First-principles data

## Te2SeO7 (Pmn21), interstitial H
HSE06 hybrid DFT results
remark: further charges may be stable
transition level above valence band (+1/-1): 2.10 eV
transition level below conduction band (+1/-1): 2.45 eV

## orthorhombic potassium mercury indium sulfide (K3HgInS4) (P2_12_12_1)
r2SCAN meta-GGA results
volume: 29.0 Å³/atom

## orthorhombic calcium actinium copper sulfide (Ca2AcCuS4) (Cmcm)
r2SCAN meta-GGA results
hole mass (along c): 0.63 m_e
hole mass (along a): 2.0 m_e
hole mass (along b): 4.0 m_e

## Rb2SnTe4 (P21/c), (010) surface
r2SCAN+rVV10 results
surface energy: 0.17 J/m2

## orthorhombic strontium terbium sulfide (SrTb2S4) (Pnma)
r2SCAN meta-GGA results
bulk modulus: 62 GPa

## tetragonal strontium rhodium boride (SrRh2B2) (I4/mmm)
r2SCAN meta-GGA results
absorption of a small sphere in water (400 to 700 nm): 17 μm²/μm³
absorption of a small sphere in water (700 to 1350 nm): 9.7 μm²/μm³

## monoclinic strontium rhodium phosphide (SrRhP) (P2_1/c)
r2SCAN meta-GGA results
volume: 21.6 Å³/atom

## tetragonal CoPtCu intermetallic (P4mm), (110) face, 7.6 Å thick film
HSE06 hybrid DFT results
calculated band gap: 0.00 eV

## monoclinic potassium bismuth plutonium oxide (K3BiPu2O9) (Cm)
r2SCAN meta-GGA results
sizes of spin moments (with spin-orbit coupling, Pu): 1.71 μB

## monoclinic LiSr2GeH (P2_1/m)
r2SCAN meta-GGA results
nearest neighbours (Li–H): 1.85 Å
nearest neighbours (Sr–H): 2.49 Å
nearest neighbours (Li–Ge): 2.69 Å
nearest neighbours (Li–Sr): 3.03 Å

## hexagonal tungsten selenide (WSe2) (P-6m2)
r2SCAN meta-GGA results
refractive indices for light polarised (across c): 3.738
refractive indices for light polarised (along c): 2.346
measured: WSe2 (P63/mmc): refractive index 3.99 (at 1550 nm, in the basal plane, spectroscopic ellipsometry), refractive index 4.5 (at 589 nm, only one index listed)

## trigonal SrZnAsO (P-3m1)
r2SCAN meta-GGA results
nearest neighbours (Zn–O): 2.11 Å
nearest neighbours (As–As): 2.44 Å
nearest neighbours (Sr–O): 2.46 Å

## Sc5Ir6Sn (Immm), 193Ir Mössbauer spectrum
r2SCAN meta-GGA results
mean isomer shift against Ir metal: 0.55 mm/s

## tetragonal rubidium magnesium copper telluride (RbMgCuTe2) (I-4m2)
GGA-PBEsol results
mean electron effective mass: 0.16 m_e

## cubic Y2O3 (Ia-3), germanium incorporated on the yttrium sublattice complexed with calcium incorporated on the yttrium sublattice
PBE0 results
remark: some electrons of Ca_Y–Ge_Y(-3) may be the host's own; some electrons of Ca_Y–Ge_Y(-4) may be the host's own
transition level above valence band (-3/-4): 5.94 eV

## tetragonal lithium calcium zirconium arsenide (Li2CaZrAs4) (P4mm), +1.5% equibiaxial strain in (110), other strain components zero
r2SCAN meta-GGA results
mean distance to the nearest neighbour: 2.699 Å
shortest distance from Ca to its first shell of neighbours: 3.012 Å
longest distance from Ca to its first shell of neighbours: 3.229 Å

## RbKZn2P2 (P-3m1)
r2SCAN+rVV10 shifted to the HSE06 gap results
calculated onset above band gap: 0.06 eV
onset of direct absorption at 10 per μm: 2.60 eV
direct absorption at 589 nm: 2.2 per μm
efficiency of an ideal solar cell 0.5 μm thick by direct absorption: 26.2 %

## hexagonal InN, shear strain of +3.38% between the [1-100] and [11-20] directions
r2SCAN meta-GGA results
calculated band gap: 0.00 eV
measured: unstrained InN (P63mc): band gap 0.7 eV (approximate)

## rhombohedral lanthanum rhodium boride (LaRh12B6) (R-3m)
r2SCAN meta-GGA results
unscreened plasma energy of free electrons: 3.20 eV
least unscreened plasma energy over polarisations: 3.05 eV
lowest plasmon: 10.64 eV
plasmonic quality −ε1/ε2 at 633 nm: 0.08
sunlight absorbed by an opaque piece: 38 %
daylight through a 10 nm film: 19 %

## orthorhombic ordered Ga0.25Al0.75N (Pmn2_1), hydrogen interstitial, Δμ at the growth limit of lowest defect ΔHf
r2SCAN with HSE06 band edges results
formation energy with Fermi level in mid gap: 2.36 eV

## TmAgTe2 (P-421m), (102) surface
r2SCAN+rVV10 results
surface energy: 0.61 J/m2

## tetragonal Rh3Ga2Al intermetallic (P4/mmm)
r2SCAN meta-GGA results
field gradient Vzz (Ga): -0.44 ×10²¹ V/m²
field gradient's asymmetry (Ga): 0.00
quadrupole coupling size (Ga): 1.80 MHz
highest NQR line (Ga): 0.900 MHz
field gradient Vzz (Al): 0.32 ×10²¹ V/m²
field gradient's asymmetry (Al): 0.00

## orthorhombic barium zinc oxide (BaZn2O3) (Immm)
HLE17 results
hole mass (harmonic mean over directions): 1.114 m_e

## VIr/SiGe(110) metal-semiconductor junction
r2SCAN meta-GGA results
interface energy: 0.48 J/m²

## monoclinic K2AgF4
r2SCAN meta-GGA results
calculated band gap: 1.29 eV

## monoclinic bismuth tin sulfide (Bi4SnS7) (P2_1/m)
r2SCAN+rVV10 results
elastic constant (C44): 9.0 GPa
elastic constant (C55): 22.1 GPa
elastic constant (C66): 27.3 GPa
elastic constant (C15): -3.1 GPa
elastic constant (C25): -2.3 GPa
elastic constant (C35): 3.0 GPa

## rhombohedral Ca3SiO5 (R3m), (10-10) in-plane biaxial strain of -2.4%
HSE06 hybrid DFT results
calculated smallest direct gap: 4.781 eV

## Ba3Sn2S7 (P21/c)
r2SCAN+rVV10 results
formation energy: -1.56 eV/atom

## orthorhombic potassium iron chloride (KFeCl4) (Pnna)
r2SCAN+U+rVV10 results
bulk over shear modulus: 2.23
longitudinal sound speed: 3.13 km/s
transverse sound speed: 1.66 km/s
mean sound speed: 1.86 km/s
Debye temperature: 182 K
minimum lattice thermal conductivity: 0.39 W/(m K)

## monoclinic K2NaCo(CN)6(001) (P2_1/c), outermost layer N, subsurface K and C, from the bulk band edges
HSE06 hybrid DFT results
surface ionization energy: 8.23 eV

## monoclinic HfAu6In intermetallic (C2/m)
r2SCAN meta-GGA results
mean Bader charge (Hf): 1.95 e
mean Bader charge (Au): -0.47 e
mean Bader charge (In): 0.87 e

## orthorhombic vanadium carbide (V2C) (Pnma)
r2SCAN meta-GGA results
density: 5.85 g/cm³
energy above competing phases: -63 meV/atom
cohesive energy: 6.22 eV/atom
states at Fermi level: 0.27 per eV per atom
measured: V2C (hexagonal close-packed, P63/mmc): density 5.665 g/cm³